Calculated properties

[r2SCAN+U] Ni2GaO4 (space group Fd-3m) (remark: may be too low, without LO-TO splitting): highest phonon frequency ω_max = 689 cm^-1
[DFT (r2SCAN)] NiScON (space group P4/mmm): highest phonon frequency ω_max = 682 cm^-1, frequency of the highest longitudinal optical (LO) mode at the Γ point = 657 cm^-1, ⟨ωph⟩ = 338 cm^-1, equivalent Debye temperature for the first phonon frequency moment = 649 K, largest gap in the vibrational density of states (VDOS) = 0 cm^-1, zero-point vibrational energy = 62.9 meV atom⁻¹
[r2SCAN+rVV10] β-K2SO4-type cesium tetrachlorozincate: highest phonon frequency ω_max = 318 cm^-1, frequency of the highest longitudinal optical (LO) mode at the Γ point = 315 cm^-1, ⟨ωph⟩ = 120 cm^-1, equivalent Debye temperature for the first phonon frequency moment = 231 K, largest gap in the vibrational density of states (VDOS) = 118 cm^-1, zero-point vibrational energy = 22.4 meV atom⁻¹
[DFT (r2SCAN)] Sr2CuTeO6 (space group I4/m): highest phonon frequency ω_max = 727 cm^-1, frequency of the highest longitudinal optical (LO) mode at the Γ point = 723 cm^-1, ⟨ωph⟩ = 316 cm^-1, equivalent Debye temperature for the first phonon frequency moment = 606 K, largest gap in the vibrational density of states (VDOS) = 86 cm^-1, zero-point vibrational energy = 58.7 meV atom⁻¹; vs experiment: Debye temperature = 381 K (polycrystal, calorimetric, T^3 term of the heat capacity below 10 K)
[DFT (r2SCAN)] BaB2O4 (space group R-3c): highest phonon frequency ω_max = 1536 cm^-1, ⟨ωph⟩ = 562 cm^-1, equivalent Debye temperature for the first phonon frequency moment = 1079 K, largest gap in the vibrational density of states (VDOS) = 188 cm^-1, zero-point vibrational energy = 104.6 meV atom⁻¹, specific heat at constant volume at 298 K = 0.476 J/g·K
[DFT (r2SCAN)] CuGeSiP3 (space group Cm) (remark: may be too low, without LO-TO splitting): highest phonon frequency ω_max = 514 cm^-1
[r2SCAN+rVV10] ZrTe3 (zirconium tritelluride) (space group P21/m): highest phonon frequency ω_max = 219 cm^-1, ⟨ωph⟩ = 117 cm^-1, equivalent Debye temperature for the first phonon frequency moment = 224 K, largest gap in the vibrational density of states (VDOS) = 0 cm^-1, zero-point vibrational energy = 21.8 meV atom⁻¹, specific heat at constant volume at 298 K = 0.204 J/g·K
[r2SCAN+rVV10] MoTe2 (space group P21/m) (remark: may be too low, without LO-TO splitting): highest phonon frequency ω_max = 282 cm^-1
[DFT (r2SCAN)] Ba3ZnON2 (space group P4/mmm): highest phonon frequency ω_max = 726 cm^-1, frequency of the highest longitudinal optical (LO) mode at the Γ point = 719 cm^-1, ⟨ωph⟩ = 195 cm^-1, equivalent Debye temperature for the first phonon frequency moment = 375 K, largest gap in the vibrational density of states (VDOS) = 203 cm^-1, zero-point vibrational energy = 36.4 meV atom⁻¹
[r2SCAN+rVV10] ordered Hg0.5Zn0.5Se (space group Cm): highest phonon frequency ω_max = 233 cm^-1, frequency of the highest longitudinal optical (LO) mode at the Γ point = 233 cm^-1, ⟨ωph⟩ = 128 cm^-1, equivalent Debye temperature for the first phonon frequency moment = 245 K, largest gap in the vibrational density of states (VDOS) = 0 cm^-1, zero-point vibrational energy = 23.7 meV atom⁻¹
[r2SCAN+U] La2ZnNiO6 (space group R-3): highest phonon frequency ω_max = 676 cm^-1, ⟨ωph⟩ = 317 cm^-1, equivalent Debye temperature for the first phonon frequency moment = 608 K, largest gap in the vibrational density of states (VDOS) = 18 cm^-1, zero-point vibrational energy = 59.0 meV atom⁻¹, specific heat at constant volume at 298 K = 0.402 J/g·K
[DFT (r2SCAN)] Ba4InNbO8 (space group Cmmm): highest phonon frequency ω_max = 770 cm^-1, ⟨ωph⟩ = 258 cm^-1, equivalent Debye temperature for the first phonon frequency moment = 496 K, largest gap in the vibrational density of states (VDOS) = 54 cm^-1, zero-point vibrational energy = 48.0 meV atom⁻¹, specific heat at constant volume at 298 K = 0.337 J/g·K